{"formula": "C16H13N3O5", "sg": "P2_1", "xc": "r2SCAN+rVV10", "theoretical Eg [eV]": 2.3}
{"formula": "Mg3HgZn2S6 (magnesium mercury zinc sulfide)", "sg": "P1", "case": "P1-type order, 47% pairs of dissimilar atoms", "xc": "evGW@r2SCAN", "theoretical Eg [eV]": 3.8}
{"formula": "Sr2MgWO6", "sg": "Fm-3m", "xc": "HSE06", "theoretical Eg [eV]": 4.3, "expt.": "Sr2MgWO6 (I4/m): optical gap = 3.6 eV (at room temperature, from the onset of optical absorption)"}
{"formula": "KTaO2 (potassium tantalum oxide)", "sg": "P6_3/mmc", "xc": "HSE06", "theoretical Eg [eV]": 2.0}
{"formula": "Fe2(NH3)10OCl4·8NH3", "sg": "P-1", "xc": "r2SCAN+U+rVV10", "theoretical Eg [eV]": 3.1}
{"formula": "Ta9Mo2Tc9 intermetallic", "sg": "Pmmm", "xc": "r²SCAN", "theoretical Eg [eV]": 0.0}
{"formula": "Bi12Ti0.667Sn0.333O20", "sg": "I23", "case": "randomly substituted solid solution", "xc": "HSE06", "theoretical Eg [eV]": 3.5}
{"formula": "Mg2ZnO3", "sg": "Cmc21", "xc": "HSE06", "theoretical Eg [eV]": 4.3}
{"formula": "NaN4", "sg": "I41/amd", "xc": "r2SCAN+rVV10", "theoretical Eg [eV]": 0.0}
{"formula": "wurtzite magnesium selenide", "sg": "P6_3mc", "case": "+1% equibiaxial strain in (0001)", "xc": "HSE06", "theoretical Eg [eV]": 3.5, "expt.": "unstrained MgSe (zincblende, F-43m): band gap = 4.0 eV"}
{"formula": "half-Heusler TiPdSn", "sg": "F-43m", "xc": "HSE06", "theoretical Eg [eV]": 0.7}
{"formula": "Tl4Nb2S11 (thallium niobium sulfide)", "sg": "P-1", "xc": "GGA-PBE", "theoretical Eg [eV]": 1.2}
{"formula": "Ac2CuP2O", "sg": "C2/m", "xc": "HSE06", "theoretical Eg [eV]": 0.5}
{"formula": "EuNpN3 (europium neptunium nitride)", "sg": "Imma", "xc": "r²SCAN", "theoretical Eg [eV]": 0.0}
{"formula": "Tl2SrZnF6 (thallium strontium zinc fluoride)", "sg": "C2/m", "xc": "HSE06", "theoretical Eg [eV]": 5.3}
{"formula": "HfTeSe4", "sg": "C2/m", "xc": "evGW0@r2SCAN", "theoretical Eg [eV]": 1.1}